Computed values

Formula & Symmetry & Case & lab value & Functional & Result \\
\hline
rock-salt titanium mononitride (TiN) & No. 225 & - & linear thermal expansion coefficient 9.4 10⁻⁶/K (mean coefficient), heat capacity 8.86 cal/(mol K) (298.15 K, low-temperature calorimetry), standard entropy 7.24 cal/(mol K) (298 K, nonstoichiometric compound) & GGA-PBEsol & direction-averaged CLTE at room temperature 6.750 ×10⁻⁶ K⁻¹; average Grüneisen parameter at room temperature 1.845; heat capacity at room temperature under constant pressure 37.42 J/(mol K); standard entropy at 298.15 K 29.96 J/(mol K) \\
LiLuO$_{2}$ & No. 141 & element: Li & - & r²SCAN, harmonic, at constant volume & harmonic heat capacity at 298 K by r2SCAN 82.0 J/(mol K) \\
AgAuO$_{2}$ & No. 14 & temperature: 300 & - & self-consistent phonons (a learned potential corrected by r²SCAN, on DFT's structure as the potential relaxed it when warm) & vibrational free energy F$_{vib}$ at room temperature (SCPH, r²SCAN-corrected ML potential) 6.3 meV atom⁻¹; S$_{vib}$ (300 K, SCPH, r2SCAN-corrected MLIP) 114.0 J/(mol K); dynamical stabilization temperature (SCPH, r2SCAN-corrected potential) 0.0 K \\
samarium(III) arsenate (SmAsO4) & No. 88 & - & - & PBEsol, quasi-harmonic to first order, at constant pressure & isobaric heat capacity C$_{p}$ at room temperature (PBEsol) 112.8 J/(mol K) \\
ScInSi$_{2}$O$_{7}$ & No. 5 & - & - & PET-OMAD-S (machine-learned potential) & direction-averaged CLTE at room temperature 2.344 ×10⁻⁶ K⁻¹; average Grüneisen parameter at room temperature 0.462; heat capacity at room temperature under constant pressure 188.3 J/(mol K); standard entropy at 298.15 K 179.0 J/(mol K) \\
lithium nickelate (LiNiO2) & No. 12 & - & - & PBEsol, harmonic & ω$_{upper}$/ω$_{lower}$ for the first phonon band gap (PBEsol, 1 if none) 1; harmonic ZPVE at the GGA-PBEsol level 65.0 meV atom⁻¹; vibrational contribution to the entropy at T = 298 K from DFT-PBEsol 67.6 J/(mol K); constant-volume heat capacity at 298 K (PBEsol, harmonic approximation) 78.0 J/(mol K) \\
Li$_{2}$Ni$_{5}$FeO$_{8}$ & No. 65 & - & - & r²SCAN+U, harmonic & upper limit over lower limit of the lowest-frequency gap in the r2SCAN+U phonon spectrum (set to 1 without a gap) 1; E$_{ZPE}$ (r²SCAN+U) 62.2 meV atom⁻¹; S$_{vib}$ (298 K, r2SCAN+U) 285 J/(mol K) \\
BaNiS$_{2}$ & No. 129 & - & Sommerfeld coefficient 2.148 mJ/(mol K²) (below 8 K, by relaxation calorimetry, on single crystals) & PBEsol+DMFT at 600 K with a fixed double counting, paramagnetic & DMFT gap in the paramagnetic phase 0.0 eV; m*/m$_{band}$ (DMFT) 1.6; DMFT-calculated electronic heat capacity coefficient per f.u. 7.7 mJ/(mol K²); largest single-axis instantaneous local moment from dynamical mean-field theory 1.11 μ_B; largest persistent on-site moment along one axis in the paramagnetic DMFT solution 0.3 μ_B \\
ReRuOs2 & Pmm2 & element: Ru & - & PBEsol, harmonic & ω$_{upper}$/ω$_{lower}$ for the first phonon band gap (PBEsol, 1 if none) 1; harmonic ZPVE at the GGA-PBEsol level 32.5 meV atom⁻¹; vibrational contribution to the entropy at T = 298 K from DFT-PBEsol 123.2 J/(mol K); mean vibration frequency ⟨ω⟩ of ruthenium atoms with the PBEsol functional 214 cm⁻¹; PBEsol ⟨F⟩ of Ru 281 N/m; one-dimensional root mean square displacement of ruthenium atoms at 0 K (PBEsol) 0.0286 angstrom \\
hcp Ag & P63/mmc & - & Ag (Fm-3m): linear thermal expansion coefficient 19 10⁻⁶/K (>99% pure), linear thermal expansion coefficient 19.3 10⁻⁶/K (273 to 373 K), Grüneisen parameter 2.4 (300 K, nominal value), heat capacity 25.2 J/(mol K) (298 K); Ag (cubic, Fm-3m): linear thermal expansion coefficient 20 10⁻⁶/K (298 K) & GGA-PBEsol & minimum optical phonon frequency ω$_{min}$ at the Γ point (imaginary modes negative) 69.55 cm⁻¹; direction-averaged CLTE at room temperature 16.76 ×10⁻⁶ K⁻¹; in-plane (⊥ c) coefficient of linear thermal expansion at room temperature 15.75 ×10⁻⁶ K⁻¹; c-axis coefficient of thermal expansion (CTE) at room temperature 18.79 ×10⁻⁶ K⁻¹; average Grüneisen parameter at room temperature 2.448; heat capacity at room temperature under constant pressure 25.38 J/(mol K) \\
Ir$_{2}$BeZn & No. 225 & element: Zn & - & a learned potential, harmonic, on a structure that the potential relaxed and DFT didn't & MLIP ratio of the top to the bottom of the first phonon gap (1 if gapless) 1.52; ZPE (MLIP) 38.4 meV atom⁻¹; vibrational contribution to the entropy at T = 298 K (ML potential) 122.0 J/(mol K); zinc phonon band centre from a machine-learned interatomic potential 237 cm⁻¹; √⟨u²⟩ per Cartesian direction for Zn at T = 298 K (machine-learned force field) 0.071 angstrom \\
Rb2NaYSb2 & P-4m2 & temperature: 300 & - & self-consistent phonons (a learned potential corrected by r²SCAN+rVV10, on DFT's structure as the potential relaxed it when warm) & vibrational free energy F$_{vib}$ at room temperature (SCPH, r²SCAN-corrected ML potential) -63.5 meV atom⁻¹; S$_{vib}$ (300 K, SCPH, r2SCAN-corrected MLIP) 275.4 J/(mol K); dynamical stabilization temperature (SCPH, r2SCAN-corrected potential) 0.0 K \\
ZrPtSn & Pnma & element: Sn & - & PBEsol, harmonic, at constant volume & constant-volume heat capacity at 298 K (PBEsol, harmonic approximation) 71.7 J/(mol K) \\
zinc-blende gallium(III) phosphide (GaP) & - & - & linear thermal expansion coefficient 5.3 10⁻⁶/K (zincblende, 300 K), Grüneisen parameter 0.76 (high-temperature value, thermal expansion), heat capacity 43.903 J/(mol K) (zincblende, 300 K), standard entropy 50.5 J/(mol K) (298.15 K, adiabatic calorimetry) & LDA & direction-averaged CLTE at room temperature 4.679 ×10⁻⁶ K⁻¹; average Grüneisen parameter at room temperature 0.690; heat capacity at room temperature under constant pressure 43.50 J/(mol K); standard entropy at 298.15 K 51.64 J/(mol K) \\
A-lanthana (La2O3) & - & - & linear thermal expansion coefficient 11.9 10⁻⁶/K (298 to 1053 K), linear thermal expansion coefficient 11.9 10⁻⁶/K (hexagonal), heat capacity 108.78 J/(mol K) (298 K) & GGA-PBEsol & minimum optical phonon frequency ω$_{min}$ at the Γ point (imaginary modes negative) 103.9 cm⁻¹; direction-averaged CLTE at room temperature 12.60 ×10⁻⁶ K⁻¹; in-plane (⊥ c) coefficient of linear thermal expansion at room temperature 10.46 ×10⁻⁶ K⁻¹; c-axis coefficient of thermal expansion (CTE) at room temperature 16.88 ×10⁻⁶ K⁻¹; average Grüneisen parameter at room temperature 1.982; heat capacity at room temperature under constant pressure 110.10 J/(mol K) \\
half-Heusler titanium nickel tin (TiNiSn) & - & - & linear thermal expansion coefficient 10.3 10⁻⁶/K (cubic half-Heusler, 295 K, temperature-dependent powder X-ray diffraction) & GGA-PBEsol & minimum optical phonon frequency ω$_{min}$ at the Γ point (imaginary modes negative) 225.9 cm⁻¹; direction-averaged CLTE at room temperature 8.442 ×10⁻⁶ K⁻¹; average Grüneisen parameter at room temperature 1.548; heat capacity at room temperature under constant pressure 69.81 J/(mol K); standard entropy at 298.15 K 86.37 J/(mol K) \\